Simulation summary

| Crystal | Symmetry | Case | Functional | Remark | Result | lab value |
|---|---|---|---|---|---|---|
| AlInZnSe₄ | I-4, #82 | free carriers (electrons) | HSE06+SOC | - | maximum power factor divided by relaxation time at 300 K with a Seebeck coefficient magnitude of at least 100 μV/K 1.8 ×10¹⁰ W/(m K² s); maximum power factor divided by relaxation time at 600 K with a Seebeck coefficient magnitude of at least 100 μV/K 5.0 ×10¹⁰ W/(m K² s); maximum power factor divided by relaxation time at 900 K with a Seebeck coefficient magnitude of at least 100 μV/K 11 ×10¹⁰ W/(m K² s) | - |
| Sn₂CaBa₃ | Ibam, #72 | absolute temperature 300 K | r2SCAN | - | a-axis phonon thermal conductivity κ_ph 0.81 W/m-K; b-axis lattice thermal conductivity 0.93 W/m-K; κ_L along c 1.1 W/m-K | - |
| GaHg₂AgTe₄ | I-42m, #121 | - | r2SCAN+rVV10 | - | DOS at the Fermi level (SOC included) 0.008 per eV per atom | - |
| AlNi₆V₃ | P2₁/m, #11 | - | r2SCAN | - | vanadium 3d density of states at the Fermi energy per eV per vanadium atom 1.13; nickel 3d density of states at the Fermi energy per eV per nickel atom 0.60; aluminum 3p density of states at the Fermi energy per eV per aluminum atom 0.17 | - |
| InP | - | diffusion of In-site Fe via In vacancies, q=-3, unpaired electrons: 5 | HSE06 | - | migration barrier in all three dimensions 1.65 eV; highest transition state energy for dopant hopping 1.34 eV | - |
| CrV₁₂ | R-3m, #166 | - | r2SCAN | - | product of resistivity and electron mean free path along the least favourable axis 21.3 ×10⁻¹⁶ Ω m²; transport spin polarization -8 % | - |
| Sc₂O₃ | R-3, #148 | - | PBEsol | without LO-TO splitting | highest phonon wavenumber at q = 0 (without LO–TO splitting) 647 1/cm | Sc2O3 (Ia-3): highest zone-centre phonon 669 cm⁻¹ (powder, Raman) |
| Mg3In2Se6 | R3 | - | r2SCAN+rVV10 | - | band gap pressure coefficient 17.7 meV/GPa; theoretical band-gap deformation potential dE_g/d ln V -0.61 eV; theoretical slope of the minimum direct gap vs. ln(V/V_0) -0.61 eV; bulk modulus 34.6 GPa | - |
| C₁₄H₄N₄F₆ | P-1, #2 | - | r2SCAN+rVV10 | - | elastic stiffness constant C45 0.2 GPa; elastic stiffness constant C46 -0.7 GPa; elastic stiffness constant C56 1.8 GPa | - |
| AlMn | Pm-3m, #221 | under biaxial strain of +0.8% in the (110) plane | PBEsol | - | DOS within ~0.2 eV of E_F 1.062 states/eV per atom; mean Fermi velocity ⟨v_F⟩ 2.567 10⁵ m/s; spin polarization near E_F -83.01 %; maximum local spin moment 1.842 μ_B; strain energy 1.354 meV per atom; average in-plane stress (σ_xx + σ_yy)/2 (tensile > 0) 2.161 GPa | unstrained AlMn (τ, P4/mmm): ordered moment 1.94 μB (for Mn) |
| O1-NiO2 | P-3m1 | - | r2SCAN+U+rVV10 | - | centroid of the Ni-projected phonon DOS 378 1/cm; centroid of the O-projected phonon DOS 533 1/cm | - |
| NaCo2InF8 | Cmmm | - | r2SCAN+U | - | energy above the convex hull 23 meV per atom; ρ 4.40 g/cm^3 | - |
| CuAg₂PSe₄ | I-4, #82 | free carriers (electrons) | r2SCAN+SOC | The undoped crystal's own electrons and holes change the coefficient by 10 μV/K or more up to 10¹⁸ per cm³ at 900 K, and the second set's often at heavier doping and lower temperature too. Those values hang on the gap, and on giving electrons and holes the same relaxation time. r2SCAN usually makes a gap too narrow. HSE06 gives these bands a gap of 1.22 eV | S (600 K, doping 1e+18 cm⁻³) -305 μV/K; S (600 K, doping 1e+19 cm⁻³) -140 μV/K; S (600 K, doping 1e+20 cm⁻³) -79 μV/K | - |
| WC-type NbN | - | - | SOGGA | - | lowest zone-centre optic mode frequency (negative when imaginary) 532.6 1/cm | - |
| Ru/InP(110) | - | - | r2SCAN | - | interfacial energy 0.80 J m⁻² | - |
| Y₃AsSe₂ | Immm, #71 | - | r2SCAN | - | abs. cross section per particle volume (small sphere in water, 400–700 nm) 17 μm²/μm³; abs. cross section per particle volume (small sphere in water, 700–1350 nm) 27 μm²/μm³ | - |
| Ga₇Pd₂Fe | I4/mmm, #139 | - | r2SCAN | - | shear modulus G 44 GPa; Young's modulus (Y) 115 GPa | - |
| Mg₃Li₂F₈ | Cmce, #64 | - | r2SCAN | - | theoretical minimum direct band gap 8.02 eV | - |
| KH₃Se₂O₆ | Pbcn, #60 | - | HSE06 | - | theoretical E_g 6.08 eV | optical gap 4.9 eV (single crystal, 298 K, approximate value, optical absorption edge) |
| AuFe | R-3m, #166 | - | LDA | - | DOS within ~0.2 eV of E_F 0.946 states/eV per atom; spin polarization near E_F -68.34 %; maximum local spin moment 2.865 μ_B | AuFe (P4/mmm): ordered moment 2.5 μB (film, for Fe) |
| ZnCoTiSc | P4mm, #99 | - | r2SCAN | - | theoretical E_g 0.00 eV | - |
| Sr₃TeS₂ | Immm, #71 | Te vacancy | r2SCAN+rVV10 with HSE06 band edges | further charges may be stable | emission bandwidth at 300 K for electron capture by a center of charge +2 0.38 eV | - |
| CuTi₃ | Pm-3m, #221 | at the lattice parameters of Zr₃Cu | r2SCAN | - | average nearest-neighbor distance 3.042 angstrom; mean distance d_avg of the 12 nearest atoms from the Ti site 3.042 angstrom | - |
| Mg₄P₆N₁₂Te | I-43m, #217 | - | r2SCAN | - | frequency of the most intense Raman mode 690 1/cm; area percentage of the strongest Raman peak 52; absolute Raman scattering efficiency of the strongest line 54 ×10⁻⁹ per cm per sr; spectrally integrated Raman efficiency (all bands) 100 ×10⁻⁹ per cm per sr; average electronic dielectric constant 3.88 | - |